Simulation summary

We ran HSE06 on B6TeO12 (P6) and found that its theoretical Eg (direct) is 5.77 eV, its theoretical band gap with SOC is 5.70 eV, its calculated density is 4.07 g cm⁻³ and its energy above the convex hull of competing phases is 111 meV/atom. When YS₂ (P2₁/c, no. 14) is calculated with r²SCAN, the theoretical Eg (direct) is 1.48 eV. When Dy₂GeBr₂ (P3̄m1, no. 164) is calculated with HSE06 (remark: 4f levels left out), the theoretical Eg (direct) is 0.87 eV. When CsHgAl₂Cl₈ (R3̄, no. 148) is calculated with r2SCAN+rVV10, the theoretical Eg (direct) is 2.72 eV and the theoretical band gap with SOC is 0.57 eV. When Sc₃AsS₃ (Pm3̄m, no. 221) is calculated with HSE06, the theoretical Eg (direct) is 0.49 eV and the theoretical band gap with SOC is 0.42 eV. When Ga₂GeTe (I4̄2d, no. 122) is calculated with HSE06, the theoretical Eg (direct) is 1.03 eV and the theoretical band gap with SOC is 0.85 eV. When ilmenite-type MgGeO₃ (R3̄, no. 148) is calculated with r²SCAN, the theoretical Eg (direct) is 4.99 eV. In experiments on MgGeO3 (Pbca), the optical gap is 5.68 eV (polycrystal, 295 K, diffuse reflectance). We ran HSE06 on MoSbO₅ (P2₁/c, no. 14) and found that its theoretical Eg (direct) is 2.43 eV. When RbYbP₄O₁₂ (P2₁/c, no. 14) is calculated with HSE06, the theoretical Eg (direct) is 5.02 eV. When C₃₂H₂₈F₆N₈O₄Zn (P1̄, no. 2) is calculated with HSE06, the theoretical Eg (direct) is 5.27 eV and the theoretical band gap with SOC is 5.25 eV. When CaSiP2 (I-42d) is calculated with HSE06, the theoretical Eg (direct) is 2.26 eV and the theoretical band gap with SOC is 2.05 eV. When Ag2Cr3TaS8 (R-3m) is calculated with HSE06, the theoretical Eg (direct) is 0.67 eV and the theoretical band gap with SOC is 0.65 eV. We ran HSE06 on SrV2SiO8 (P-3) and found that its theoretical Eg (direct) is 4.81 eV and its theoretical band gap with SOC is 4.72 eV. We ran HSE06 on Ca4AsTe2Br (P2/m) and found that its theoretical Eg (direct) is 1.63 eV, its theoretical band gap with SOC is 1.48 eV and its theoretical minimum vertical band gap in the presence of SOC is 1.48 eV. When K₃CaZn₂F₉ (P3̄m1, no. 164) is calculated with HSE06, the theoretical Eg (direct) is 7.22 eV and the theoretical band gap with SOC is 7.22 eV. We ran r2SCANh on Bi2MoO6 (Pca21) and found that its theoretical Eg (direct) is 3.21 eV, its theoretical band gap with SOC is 3.16 eV, its calculated density is 8.10 g cm⁻³ and its energy above the convex hull of competing phases is -18 meV/atom. As measured, it has a band gap of 2.56 eV (orthorhombic Aurivillius, powder, UV-vis diffuse reflectance) and a density of 8.26 g/cm³ (γ, koechlinite, pycnometry).